formula & symmetry & case & method & remark & result & lab value \\
\hline
Ba$_3$NaO$_6$Os & R$\bar{3}$c, rhombohedral & - & DFT (r2SCAN) & - & nearest neighbours (Os–O) 1.99 Å; nearest neighbours (Na–O) 2.42 Å; nearest neighbours (Ba–O) 2.70 Å & - \\
TaNbMoCr & F-43m & - & DFT (r2SCAN) & - & log moment slope with log volume 6.00; hydrostatic bulk modulus 189 GPa & - \\
interface between V$_3$Os and a-Al$_2$O$_3$ & - & - & DFT (r2SCAN) & a learned potential made the glass & work function of the parted electrode 3.94 eV; unrelaxed work of separation 2.72 J/m² & - \\
ordered MgTe$_{0.75}$S$_{0.25}$ & P$\bar{4}$3m, cubic & - & hybrid DFT (HSE06) & - & calculated least direct gap 2.87 eV & - \\
BaNi2As2 & P-3m1 & - & DFT (r2SCAN) & - & resistivity at 300 K 19 μΩ cm & BaNi2As2 (I4/mmm): resistivity 50 μΩ cm (single crystal, in the basal plane, 300 K, dc resistivity) \\
SrMgZn2Ge2 & P-3m1 & - & DFT (r2SCAN) & - & resistivity times mean free path along worst axis 189 ×10⁻¹⁶ Ω m² & - \\
GePd$_2$ & P4/nmm, tetragonal & - & DFT (r2SCAN) & - & calculated band gap 0.0 eV & - \\
MgO$_6$Ti$_2$V & R3, rhombohedral & at a temperature of 300 K & r²SCAN+U & - & lattice thermal conductivity 12 W/(m K); isotopically pure lattice thermal conductivity 12 W/(m K); lattice thermal conductivity in 100 nm grains 8.0 W/(m K); lattice thermal diffusivity 4.1 mm²/s; isochoric heat capacity 3.00 MJ/(m³ K); heat capacity weighted anharmonic linewidth percent of frequency 1.3 & - \\
K2MoO2(P2O7) & C2/c & at 300 K & DFT (r2SCAN) & - & median free path (heat carriers) 9.2 nm; median speed (heat carriers) 1.9 km/s; median lifetime (heat carriers) 3.4 ps & - \\
Lu3Te4 & Cmmm & - & Eliashberg theory (on r²SCAN's linear response, with PBEsol's spin-orbit correction) & - & Sommerfeld coefficient γ in r2SCAN, with any correction for spin-orbit coupling 5.47 mJ/(mol K²); superconducting temperature by anisotropic Eliashberg theory in r2SCAN, with any correction for spin-orbit coupling 0.0 K; electron-phonon coupling λ 0.25; superconducting temperature by isotropic Eliashberg theory in r2SCAN, with any correction for spin-orbit coupling 0.0 K; product of λ and the phonons' mean square energy in r2SCAN, with any correction for spin-orbit coupling 33 meV²; logarithmic mean energy of the phonons that couple 10.0 meV & - \\
orthorhombic palladium monogermanide & - & - & MACE-MPA-0 (a learned potential that was trained on PBE), at its own relaxed structure and not DFT's & - & formation energy -0.5 eV per atom & - \\
ordered LaPd$_2$Sn$_{0.5}$Si$_{1.5}$ & P$\bar{4}$m2, tetragonal & - & DFT (r2SCAN) & - & width of hyperbolic range 0.00 eV; mean interband ε2 from 800 to 2500 nm 28 & - \\
BiCuP$_2$Se$_6$ & R$\bar{3}$, rhombohedral & - & r²SCAN+rVV10 & - & nearest neighbours (P–Se) 2.18 Å; nearest neighbours (Cu–Se) 2.35 Å; nearest neighbours (Bi–Se) 2.90 Å & - \\
LaY2MgCo & P4/mmm & - & DFT (r2SCAN) & - & site moments (Mg) 0.08 μB; site moments (Co) 0.15 μB & - \\
AuF$_5$Rb$_2$ & P4/mmm, tetragonal & - & DFT (r2SCAN) & - & distance to the next valence band 2.05 eV & - \\
CuSc$_3$Zn$_3$ & Imm2, orthorhombic & - & DFT (r2SCAN) & - & electrons per atom (filled shells, Sc 3d) 2.0; band centre from the Fermi level (filled shells, Sc 3d) -1.46 eV; electrons per atom (filled shells, Cu 3d) 9.7; band centre from the Fermi level (filled shells, Cu 3d) -3.30 eV; electrons per atom (filled shells, Zn 3d) 9.9; band centre from the Fermi level (filled shells, Zn 3d) -7.25 eV & - \\
ZrSnO4 & I-4m2 & - & DFT (PBEsol) & without LO-TO splitting & highest zone-center phonon frequency 692 cm⁻¹ & - \\
La3Si2O8Cl & C2/c & - & DFT (r2SCAN) & - & gap slope with pressure 61.7 meV/GPa; calculated gap slope with log volume -6.50 eV; calculated least direct gap slope with log volume -6.28 eV; hydrostatic bulk modulus 105 GPa & - \\
CsCoF3 & C2/m & - & r²SCAN+U & - & electron density of states mass 28 m_e; effective density of conduction states at 300 K 3.8e+21 per cm³; distance to the next conduction band of its spin 0.01 eV; hole density of states mass 22 m_e; effective density of valence states at 300 K 2.5e+21 per cm³; distance to the next valence band of its spin 0.05 eV & - \\
CsF$_7$Pb$_2$ & Cmmm, orthorhombic & - & DFT (r2SCAN) & - & field gradient Vzz (Cs) -7.01 ×10²¹ V/m²; field gradient's asymmetry (Cs) 0.86; quadrupole coupling size (Cs) 0.582 MHz; highest NQR line (Cs) 0.115 MHz; field gradient Vzz (Pb) 6.45 ×10²¹ V/m²; field gradient's asymmetry (Pb) 0.39 & - \\
Ca$_3$In$_2$P$_4$ & Pnnm, orthorhombic & - & HSE06 with spin–orbit coupling & - & undoped Seebeck coefficient (900 K) -144 μV/K & - \\
Ca3IrGe3 & Cmcm & - & DFT (r2SCAN) & - & mean Bader basin volume (Ca) 14.3 Å³; mean Bader basin volume (Ir) 29.7 Å³; mean Bader basin volume (Ge) 26.7 Å³ & - \\
Hf$_2$V$_9$Zr & R$\bar{3}$m, rhombohedral & - & DFT (r2SCAN) & - & states at Fermi level with spin-orbit coupling 1.17 per eV per atom; cohesive energy with spin-orbit coupling 4.87 eV/atom & - \\
Al$_2$GeSe & I$\bar{4}$2d, tetragonal & V$_{Se}$ defect, defect formation energy minimized over growth conditions & r²SCAN with HSE06 band edges & further charges may be stable & formation energy with Fermi level at valence band top (charge +2) 1.21 eV; formation energy with Fermi level at valence band top (charge +1) 1.95 eV; formation energy with Fermi level at valence band top (charge 0) 2.45 eV; formation energy with Fermi level at valence band top (charge -1) 3.82 eV; formation energy with Fermi level at valence band top (charge -2) 5.14 eV & - \\
CrRu$_4$V$_3$ & Pmmm, orthorhombic & - & DFT (r2SCAN) & - & site moments (Cr) 2.83 μB & - \\
Ga$_3$PdSr$_2$ & P6/mmm, hexagonal & - & DFT (r2SCAN) & - & formation energy -0.6 eV per atom & - \\
ordered BaSe$_{0.5}$S$_{0.5}$ & R$\bar{3}$m, rhombohedral & at a temperature of 300 K & r²SCAN+rVV10 & - & lattice thermal conductivity within one 100 nm grain (a) 3.5 W/(m K); lattice thermal conductivity within one 100 nm grain (b) 3.5 W/(m K); lattice thermal conductivity within one 100 nm grain (c) 3.4 W/(m K) & - \\
Fr2VBr6 & I4/mmm & - & hybrid DFT (HSE06) & - & calculated band gap 1.7 eV & - \\
Mg$_3$N$_6$TiZr$_2$ & C2/m, monoclinic & - & AM05 & doubtful: it includes the strain energy of another functional's geometry & formation energy -1.6 eV per atom & - \\
B$_5$Ca$_2$Os$_3$ & C2, monoclinic & - & DFT (r2SCAN) & - & resistivity times mean free path along worst axis 37.9 ×10⁻¹⁶ Ω m² & - \\
CN$_2$O$_3$Si$_2$ & R32, rhombohedral & - & hybrid DFT (HSE06) & - & calculated band gap 6.2 eV & - \\
Pd5Au2Te & I4/mmm & - & DFT (r2SCAN) & - & states at the Fermi level 0.62 per eV per atom & - \\